Calculated properties

1. chalcopyrite CdGeP2 (I-42d), interstitial Ge: r2SCAN with HSE06 band edges (remark: further charges may be stable) (2+/+) charge transition level above the VBM 0.73 eV, (2+/+) charge transition level below the CBM 0.94 eV, (+/0) charge transition level above the VBM 0.81 eV, donor ionization energy (+/0) 0.86 eV
2. PdAl6Si2 (P-62m, No. 189): r²SCAN plasma frequency ωp 5.70 eV, square root of the mean-square Fermi velocity 8.64 ×10⁵ m/s, electrical resistivity times electron MFP 14.8 ×10⁻¹⁶ Ω m², smallest intraband plasma frequency 4.65 eV, largest principal plasma frequency 7.37 eV, ρ × λ (best axis) 9.82 ×10⁻¹⁶ Ω m²
3. RbSrTiF6 (Imma): r2SCAN+U energy above the convex hull 47 meV per atom, density 3.62 g/cm3
4. CaGeN2 (I-42d, No. 122): HSE calculated minimum direct band gap 4.03 eV, calculated fundamental gap including spin–orbit effects 4.03 eV
5. Sr4YSe5 (I4/m): r2SCAN+rVV10 reflectance at 450 nm 15 %, reflectance at 550 nm 11 %, reflectance at 633 nm 8 %, reflectance at 650 nm 8 %
6. U2RhC2 (I4/mmm, No. 139): MACE-MPA-0 (machine-learned potential) formation energy per atom -0.36 eV/atom
7. RbBiGeO4 (P2_1/m, No. 11): r²SCAN conduction-band density-of-states effective mass 4.0 m_0, Nc at 300 K 2e+20 cm^-3, energy separation between the two lowest conduction bands 0.00 eV, hole effective mass 3.6 m_0, hole DOS effective mass 6.0 m_0, effective density of states in the valence band at 300 K 3.7e+20 cm^-3
8. C25H35NO4 (P1, No. 1): r2SCAN+rVV10 mean net atomic charge of C from Bader analysis 0.18 e, mean net atomic charge of H from Bader analysis 0.04 e, mean net atomic charge of O from Bader analysis -1.16 e, mean net atomic charge of N from Bader analysis -1.28 e
9. Na2CuF4 (P2_1/c, No. 14): r2SCAN+U formation energy per atom -2.54 eV/atom
10. Sc2Ni2Ge (Immm): r²SCAN shortest Ni–Ni bond length 2.36 Å, shortest Ni–Ge distance 2.41 Å, shortest Sc–Ni distance 2.69 Å
11. body-centered cubic Mo (100) deposited on tetragonal CoGa3 (100): r2SCAN+rVV10 interface separation energy 4.39 J m-2, d_min (film–substrate) 2.42 Å
12. Sr4Nb2O9 (C2/c, No. 15): r²SCAN formation energy per atom -3.18 eV/atom
13. KHI2 (I4/mcm, No. 140), +3% (001) biaxial strain, out-of-plane dimension fixed: r²SCAN average nearest-neighbour interatomic distance 2.384 Å, shortest bond length from K to its first coordination sphere 3.778 Å, maximum first-shell K–neighbour separation r_max 3.778 Å
14. ilmenite-type calcium stannate: r²SCAN formation energy per atom -2.49 eV/atom
15. Zr2CuSb3 (P-4m2): r²SCAN bulk modulus B0 98 GPa
16. RaHCl3 (P2_1/c, No. 14): r2SCAN+rVV10 calculated direct band gap with SOC 5.78 eV
17. Cd2ZnSe3 (Cmc2_1, No. 36): GGA-PBEsol minimum optical phonon frequency ω_min at the Γ point (imaginary modes negative) 30.72 1/cm, average lattice thermal conductivity at 300 K 4.325 W/(m K), isotopically pure lattice thermal conductivity κ_pure at 300 K, averaged over x, y and z 4.389 W/(m K) [expt.: Cd2ZnSe3 (alloy, P63mc): thermal conductivity = 2.449 W/(m K) (295 K, photopyroelectric diffusivity and effusivity)]
18. In2SiF6 (Fm-3m, No. 225): r²SCAN energy above the convex hull 23 meV per atom, cohesive energy of the solid 4.37 eV/atom, density 4.11 g/cm3
19. Bi2TeS2 (R3m): r2SCAN+rVV10 cV(298 K) 0.197 J/g·K
20. La2BiSb2 (Immm, No. 71): HSE (remark: without LO-TO splitting) ω_max(Γ) 146 1/cm
21. IGZO (R3m, No. 160), -2% [0001] uniaxial strain: HSE calculated energy gap 3.09 eV [expt.: unstrained InGaZnO4 (R-3m): band gap = 3.27 eV (powder, optical gap)]
22. Ca2ZrSnO6 (R3, No. 146): r²SCAN Zr-site Vzz 2.07 ×10²¹ V/m², Zr-site field-gradient asymmetry parameter 0.00, magnitude of CQ(Zr) 8.83 MHz, position of the highest-frequency peak in the zirconium NQR spectrum 2.65 MHz, Sn-site Vzz 1.65 ×10²¹ V/m², Sn-site field-gradient asymmetry parameter 0.00
23. PbCdSn2Te4 (Pmmm, No. 47): GGA-PBEsol formation energy per atom -0.30 eV/atom
24. Pt2PbSi2 (P6_3/mmc, No. 194): r²SCAN volume per atom 18.6 Å³ per atom
25. GeS2 (P42/nmc), Ga on Ge's site, in the growth that favours it most: r2SCAN+rVV10 with HSE06 band edges (remark: further charges may be stable) defect formation energy ΔHD,q (q = +1, EF = EV) 0.79 eV, defect formation energy ΔHD,q (q = 0, EF = EV) 0.62 eV, defect formation energy ΔHD,q (q = -1, EF = EV) 1.41 eV
26. KSr3PtO6 (R-3c, No. 167): r²SCAN average volume of potassium atoms by Bader partitioning 16.9 Å^3, average volume of strontium atoms by Bader partitioning 16.7 Å^3, average volume of platinum atoms by Bader partitioning 11.7 Å^3, average volume of oxygen atoms by Bader partitioning 14.1 Å^3
27. rutile-type calcium chloride, negative charge carriers (e⁻): HSE06 with spin–orbit coupling Seebeck coefficient at 900 K and a carrier concentration of 1e+18 cm⁻³ -673 μV K⁻¹, Seebeck coefficient at 900 K and a carrier concentration of 1e+19 cm⁻³ -476 μV K⁻¹, Seebeck coefficient at 900 K and a carrier concentration of 1e+20 cm⁻³ -284 μV K⁻¹, Seebeck coefficient at 900 K and a carrier concentration of 1e+21 cm⁻³ -138 μV K⁻¹
28. LiPd4P2 (Cmmm, No. 65): r²SCAN N(EF) 0.32 per eV per atom
29. Au3SnP7 (P2_1/m, No. 11), (010) face, outermost layer AuSnP, subsurface Au and, on the other side, outermost layer Au, subsurface 2 P: r²SCAN average surface energy 0.78 J m-2, directionally averaged mean tensile surface stress f -0.1 N/m
30. AlWO4 (C2/m, No. 12), Cl_O center, 4i, frac. coords. 0.1 0 0.8, growth conditions minimizing the defect's E_form: r2SCAN with HSE06 band edges (remark: further charges may be stable) defect formation energy ΔHD,q (q = +1, EF = EV) 0.96 eV, defect formation energy ΔHD,q (q = 0, EF = EV) 2.48 eV
31. Na2DySbTe4 (P2/m, No. 10): r2SCAN+rVV10 (remark: 4f levels left out) energy above the convex hull 5 meV per atom, density 5.61 g/cm3, formation energy with SOC -1.031 eV/atom
32. GaAl5P5As (P3m1, No. 156), (0001)-plane biaxial strain: -3.6%: HSE lattice constant a 3.751 Å, c 19.44 Å, density 3.046 g/cm3, average nearest-neighbour interatomic distance 2.332 Å, shortest bond length from Ga to its first coordination sphere 2.323 Å, maximum first-shell Ga–neighbour separation r_max 2.438 Å